Computed values

According to DFT-r2SCAN, K₃InF₆ [R3̄, #148] has a volume of 18.0 Å^3/atom. Experimentally, K3InF6 (Fd-3) has a volume of 17.36 Å³/atom (diffraction).